r2SCAN meta-GGA gives Ti3ZnN2 (#194) a resistivity from phonons at 300 K (in the basal plane) of 48.86 μΩ cm, a resistivity from phonons at 300 K (along c) of 56.29 μΩ cm, an electron-phonon coupling constant λ of 0.410 and an electrons' mean free path at 300 K of 5.468 nm.
r2SCAN meta-GGA gives Hf3In2Al (#123) a resistivity from phonons at 300 K (in the basal plane) of 12.48 μΩ cm, a resistivity from phonons at 300 K (along c) of 46.63 μΩ cm, an electron-phonon coupling constant λ of 0.329 and an electrons' mean free path at 300 K of 8.018 nm.
DFT (PBEsol) predicts that La2Ag3NiAl2 (P3m1) (on the lattice of La2Pd3NiAl2) has a resistivity from phonons at 300 K (in the basal plane) of 33.68 μΩ cm, a resistivity from phonons at 300 K (along c) of 143.9 μΩ cm, an electron-phonon coupling constant λ of 0.742 and an electrons' mean free path at 300 K of 3.538 nm.
When unstrained LaO (Fm-3m) is measured, the electron–phonon coupling constant is 0.68 (polycrystal, by McMillan's formula, McMillan equation). When unstrained LaO (NaCl type, Fm-3m) is measured, the resistivity is 270 μΩ cm (300 K). DFT (PBEsol) gives NaCl-type LaO ((001)-plane biaxial strain: -1.5%) a resistivity from phonons at 300 K (in the basal plane) of 13.85 μΩ cm, a resistivity from phonons at 300 K (along c) of 14.61 μΩ cm, an electron-phonon coupling constant λ of 0.553 and an electrons' mean free path at 300 K of 6.427 nm.
DFT (PBEsol) predicts that Rh3Al (#194) (lattice fixed to that of Rh3In) has a resistivity from phonons at 300 K (in the basal plane) of 49.32 μΩ cm, a resistivity from phonons at 300 K (along c) of 53.60 μΩ cm, an electron-phonon coupling constant λ of 0.532 and an electrons' mean free path at 300 K of 3.257 nm.
DFT (PBEsol) predicts that SrNiGaGe2 (#107) (lattice fixed to that of SrNiSnGe2) has a resistivity from phonons at 300 K (in the basal plane) of 26.03 μΩ cm, a resistivity from phonons at 300 K (along c) of 18.88 μΩ cm, an electron-phonon coupling constant λ of 0.327 and an electrons' mean free path at 300 K of 9.428 nm.
DFT (PBEsol) predicts that Pd3MgCu2 (P-3m1) (on the lattice of Pd3AgCu2) has a resistivity from phonons at 300 K (in the basal plane) of 3.316 μΩ cm, a resistivity from phonons at 300 K (along c) of 3.829 μΩ cm, an electron-phonon coupling constant λ of 0.128 and an electrons' mean free path at 300 K of 28.08 nm.
r2SCAN meta-GGA predicts that Zr3Cu4Si2 (#189) (lattice fixed to that of Zr3Cu4Ge2) (remark: doubtful) has a resistivity from phonons at 300 K (in the basal plane) of 91.53 μΩ cm, a resistivity from phonons at 300 K (along c) of 73.57 μΩ cm, an electron-phonon coupling constant λ of 0.401 and an electrons' mean free path at 300 K of 4.276 nm.
r2SCAN meta-GGA predicts that VCuGa2 (#123) has a resistivity from phonons at 300 K (in the basal plane) of 9.079 μΩ cm, a resistivity from phonons at 300 K (along c) of 8.382 μΩ cm, an electron-phonon coupling constant λ of 0.112 and an electrons' mean free path at 300 K of 20.71 nm.
r2SCAN meta-GGA predicts that Zr3AlCN (#164) has a resistivity from phonons at 300 K (in the basal plane) of 46.67 μΩ cm, a resistivity from phonons at 300 K (along c) of 230.6 μΩ cm, an electron-phonon coupling constant λ of 0.541 and an electrons' mean free path at 300 K of 4.835 nm.
r2SCAN meta-GGA predicts that infinite-layer SrCuO2 (P4/mmm) has a resistivity from phonons at 300 K (in the basal plane) of 7.209 μΩ cm, a resistivity from phonons at 300 K (along c) of 838.9 μΩ cm, an electron-phonon coupling constant λ of 0.151 and an electrons' mean free path at 300 K of 20.48 nm.
r2SCAN meta-GGA predicts that MgRh2CuB (#123) has a resistivity from phonons at 300 K (in the basal plane) of 27.46 μΩ cm, a resistivity from phonons at 300 K (along c) of 20.28 μΩ cm, an electron-phonon coupling constant λ of 0.146 and an electrons' mean free path at 300 K of 28.41 nm.
r2SCAN meta-GGA predicts that NbNiSi (#186) has a resistivity from phonons at 300 K (in the basal plane) of 202.1 μΩ cm, a resistivity from phonons at 300 K (along c) of 38.19 μΩ cm, an electron-phonon coupling constant λ of 0.512 and an electrons' mean free path at 300 K of 2.652 nm.
r2SCAN meta-GGA gives Rh2CuAl3 (#156) a resistivity from phonons at 300 K (in the basal plane) of 15.84 μΩ cm, a resistivity from phonons at 300 K (along c) of 59.60 μΩ cm, an electron-phonon coupling constant λ of 0.372 and an electrons' mean free path at 300 K of 6.477 nm.
Measurements on NbN (cubic, Fm-3m) find a resistivity of 58 μΩ cm. Measurements on NbN (phase not stated) find an electron–phonon coupling constant of 0.95 (femtosecond pump-probe reflectivity). DFT (PBEsol) gives delta′-NbN (#194) a resistivity from phonons at 300 K (in the basal plane) of 15.82 μΩ cm, a resistivity from phonons at 300 K (along c) of 12.69 μΩ cm, an electron-phonon coupling constant λ of 0.186 and an electrons' mean free path at 300 K of 15.44 nm.